Task: estimate the HSE06 result for K2PdI2Br4 [Imm2, #44].
Answer: calculated least direct gap 0.65 eV

Task: estimate the HSE06 result for the rubidium thallium iodide RbTlI4 [I4mm, #107].
Answer: calculated least direct gap 2.34 eV

Task: estimate the HSE06 result for the cesium lanthanum chloride Cs3LaCl6 [R-3c, #167].
Answer: calculated least direct gap 6.61 eV, density 2.90 g/cm³ and energy above competing phases 2 meV/atom

Q: What does HSE06 give for Zn2(TeO3)Cl2 [P21/c, #14]?
A: The calculated least direct gap is 5.14 eV and the calculated band gap with spin-orbit coupling is 5.02 eV.

As measured, Li2CO3 (C2/c) has an optical gap of 7.5 eV (roughly, between 7.1 and 7.6 eV by the onset's assumed shape, at 295 K, by reflection electron energy loss spectroscopy).
Task: estimate the HSE06 result for lithium carbonate (Li2CO3) [C2, #5].
Answer: calculated least direct gap 6.71 eV

Task: estimate the HSE06 result for the rubidium vanadium molybdenum oxide RbVMoO6 [P1, #1].
Answer: calculated least direct gap 3.71 eV and density 3.98 g/cm³

Measurements on NaTaO3 (perovskite, Pnma) find a band gap of 4.0 eV (approximate).
Task: estimate the HSE06 result for sodium tantalate (NaTaO3) [R3c, #161].
Answer: calculated least direct gap 4.44 eV

Task: estimate the HSE06 result for Te2BrCl [C2/m, #12].
Answer: calculated least direct gap 1.55 eV

Q: What does r2SCAN give for beryllium diboride (BeB2) [F-43m, #216]?
A: The calculated least direct gap is 1.30 eV.

Q: What does HSE06 give for strontium metavanadate (SrV2O6) [C2/m, #12]?
A: The calculated least direct gap is 4.63 eV.

Q: What does r²SCAN+rVV10 give for the barium niobium telluride BaNb2Te4 [Pmm2, #25]?
A: The calculated least direct gap is 0.64 eV.

Q: What does HSE06 give for the sodium antimonide NaSb2 [C2/m, #12]?
A: The calculated least direct gap is 0.68 eV, the calculated band gap with spin-orbit coupling is 0.25 eV, the density is 4.74 g/cm³ and the energy above competing phases is 3 meV/atom.

Task: estimate the r²SCAN+U result for Ba2Co2O5 [Cc].
Answer: calculated least direct gap 1.99 eV

In the lab, BaGeO3 (hexagonal) shows a density of 4.73 g/cm³.
Task: estimate the HSE06 result for barium germanate (BaGeO3) [P212121, #19].
Answer: calculated least direct gap 5.58 eV and density 4.98 g/cm³

Task: estimate the HSE06 result for CaAl4O7 [R-3].
Answer: calculated least direct gap 5.06 eV

Task: estimate the r²SCAN+U result for the rubidium cobalt palladium fluoride Rb2CoPdF6 [P4/mmm, #123].
Answer: calculated least direct gap 1.90 eV